Calculated properties

rutile O2Ru, r²SCAN-relaxed geometry by RPA -> energy of formation -1.01 eV per atom [measured: formation enthalpy = -305 kJ/mol]
ordered Mg0.5Hg0.5Se (Pmn2_1) by r²SCAN+rVV10 -> calculated least direct gap 0.89 eV
Ca2NiRh4B4 (Fmmm) by r2SCAN -> share of the positive part of the expansion at 300 K that modes with a negative Grüneisen parameter cancel, by r2SCAN 0.00 %, mean linear thermal expansion at 300 K in the full quasi-harmonic approximation by r2SCAN 8.8 10⁻⁶/K, thermal stress on silicon for each kelvin (from the expansion by r2SCAN) 1.87 MPa/K
La4O12Ti3 (P31c) by r²SCANh -> calculated band gap 4.32 eV [measured: La4O12Ti3 (R-3): band gap = 3.95 eV (powder, diffuse reflectance onset)]
orthorhombic AgO3Ta (Cmcm), electrons in the conduction band by HSE06 + SOC -> highest power factor over relaxation time (with a coefficient of at least 100 microvolt per K, 300 K) 25 ×10¹⁰ W/(m K² s)
C16H16N2S2 (P-1) by r²SCAN+rVV10 -> electron mass (at 25° from the normal to the bc plane) 4.4 m_e, electron mass (at 19° from c) 18 m_e, electron mass (at 17° from [1−1−1]) 21 m_e
Zn2SnGeP4 (I-4) by HSE06 -> volume 21.4 Å³ per atom
Al2CoSe4 (R-3m) by r²SCAN+rVV10 shifted to the HSE06 gap -> refractive index at 589 nm (across c) 2.68, refractive index at 589 nm (along c) 2.63
ordered Na0.5Li0.5O (Cmme) by HSE06 -> calculated least direct gap 4.89 eV
Ge2In3IrSc3 (P-62m) by r2SCAN -> states at Fermi level with spin-orbit coupling 0.28 per eV per atom
AlGa2Zr2 (C2/m) by r2SCAN -> colour CIELAB (L*) 76, colour CIELAB (a*) 1, colour CIELAB (b*) 2, colour CIELAB (C*) 2
Al3Cu10 (P6_3/m) by r2SCAN -> plasma frequency 6.92 eV, rms Fermi velocity 8.42 ×10⁵ m/s, resistivity times mean free path 9.38 ×10⁻¹⁶ Ω m², lowest plasma frequency 5.98 eV, highest plasma frequency 8.48 eV, resistivity times mean free path along best axis 6.60 ×10⁻¹⁶ Ω m²
AtPSe (P2_1/c) by r²SCAN+rVV10 -> calculated least direct gap 1.59 eV, calculated band gap with spin-orbit coupling 1.23 eV, calculated least direct gap with spin-orbit coupling 1.29 eV
InNi4Pd11 (I4/mmm), double counting: fixed, kelvin: 600 by PBEsol+DMFT at 600 K with a fixed double counting -> magnetic ions' share of the states at the poorer edge of the gap by DMFT, taken as 0 if there is no gap or a wide band sets it 0.00 %
CeCoRbSe3 (Cmcm) by r²SCAN+rVV10 -> net moment 0.00 μB per atom
La2Sn3Zn2 (Cmcm) by r2SCAN -> colour CIELAB (L*) 80, colour CIELAB (a*) 0.00, colour CIELAB (b*) 1, colour CIELAB (C*) 1
AgCuSi2Sr (I-4m2) by PBEsol -> lowest optical phonon at the zone centre (negative if imaginary) 90.50 cm⁻¹, resistivity from phonons at 300 K (in the basal plane) 12.66 μΩ cm, resistivity from phonons at 300 K (along c) 8.356 μΩ cm, electron-phonon coupling constant λ 0.295, electrons' mean free path at 300 K 12.80 nm
C2NaO6Rb2 (R-3m) by r2SCAN -> permittivity at 633 nm (ε1) 1.1, permittivity at 633 nm (ε2) 1.8
AsRh2Si (Pmn2_1) by r2SCAN -> electrons per atom (filled shells, Rh 4d) 8.3, band centre from the Fermi level (filled shells, Rh 4d) -3.30 eV, electrons per atom (filled shells, Si 3p) 2.6, band centre from the Fermi level (filled shells, Si 3p) -4.21 eV, electrons per atom (filled shells, As 4s) 1.6, band centre from the Fermi level (filled shells, As 4s) -12.24 eV
cation-ordered wurtzite N4WZn3 by r2SCAN -> rms displacement at 298 K (Zn, a) 0.078 Å, rms displacement at 298 K (Zn, b) 0.078 Å, rms displacement at 298 K (Zn, c) 0.079 Å, rms displacement at 298 K (W, a) 0.055 Å, rms displacement at 298 K (W, b) 0.055 Å, rms displacement at 298 K (W, c) 0.058 Å
Dy3TlS (Pnma) by r²SCAN+rVV10 -> volume 25.5 Å³ per atom
FeP2Zr2 (C2/m) by r2SCAN -> volume 16.2 Å³ per atom
CuMg8Pd2 (C2/m) by r2SCAN -> states at the Fermi level per eV per atom of its element (Pd 4d) 0.096, states at the Fermi level per eV per atom of its element (Cu 3d) 0.051
GaIn10Sn4 (I4/m) by r2SCAN -> permittivity at 633 nm (ε1) -13, permittivity at 633 nm (ε2) 19